Simulation summary

1. BeNa2P2Zn (Ibam, no. 72): vdW-DF3-opt2 cell volume per atom 17 Å³/atom
2. I4Na3Tl (Pm-3m, no. 221): r2SCAN+rVV10 cell volume per atom 36 Å³/atom
3. ZrWAl6 (P4/mmm): SevenNet-l3i5 (machine-learned potential) cell volume per atom 16 Å³/atom
4. bcc V: DFT-PBE cell volume per atom 14 Å³/atom [experiment: volume = 13.72 Å³/atom (diffraction)]
5. ZnGa2 (Fm-3m): DFT (LDA) cell volume per atom 17 Å³/atom
6. Bi2GeSe4 (R3m, no. 160): r2SCAN+rVV10 cell volume per atom 27 Å³/atom
7. ClCs3F4Pd (Cmcm, no. 63): r2SCAN+rVV10 cell volume per atom 27 Å³/atom
8. CuPtTiW (P4mm, no. 99): DFT-PBEsol cell volume per atom 15 Å³/atom
9. Fe2Li3O5 (C2/m, no. 12): r2SCAN+U cell volume per atom 9 Å³/atom
10. Ni3S2 (R32, no. 155): DFT (LDA) cell volume per atom 12 Å³/atom [experiment: volume = 13.60 Å³/atom (diffraction)]
11. GeSi3 (R3m, no. 160): DFT-r2SCAN cell volume per atom 21 Å³/atom
12. CsKSnI6 (I-4): r2SCAN+rVV10 cell volume per atom 42 Å³/atom
13. BH4I3Sr2 (P3m1, no. 156): DFT-r2SCAN cell volume per atom 26 Å³/atom
14. N2NaNb (I-42d, no. 122): DFT-r2SCAN cell volume per atom 16 Å³/atom
15. AsCuPY (P4/nmm, no. 129): DFT-r2SCAN cell volume per atom 18 Å³/atom
16. As2Ni2Sc3 (R-3m, no. 166): DFT-r2SCAN cell volume per atom 18 Å³/atom
17. SiC2F5 (C2/m): r2SCAN+rVV10 cell volume per atom 14 Å³/atom
18. Zr2CN (R-3m): r2SCAN+rVV10 cell volume per atom 13 Å³/atom
19. CoGe2 (Cmce, no. 64): DFT-r2SCAN cell volume per atom 14 Å³/atom
20. CCaN2 (R-3m, no. 166): DFT-PBEsol cell volume per atom 14 Å³/atom [experiment: volume = 14.54 Å³/atom (diffraction)]
21. rock-salt BaSe (Fm-3m, no. 225): DFT (LDA) cell volume per atom 34 Å³/atom [experiment: volume = 35.94 Å³/atom (diffraction)]
22. LiY2PO6 (P21/c): DFT-r2SCAN cell volume per atom 10 Å³/atom
23. CuSb2 (Pa-3, no. 205): DFT-PBEsol cell volume per atom 22 Å³/atom
24. Br5CoCs3 (I4/mcm, no. 140), +2% biaxial strain in the (001) plane: SevenNet-0 (machine-learned potential) cell volume per atom 42 Å³/atom [experiment: unstrained Br5CoCs3 (I4/mcm): volume = 37.39 Å³/atom (diffraction)]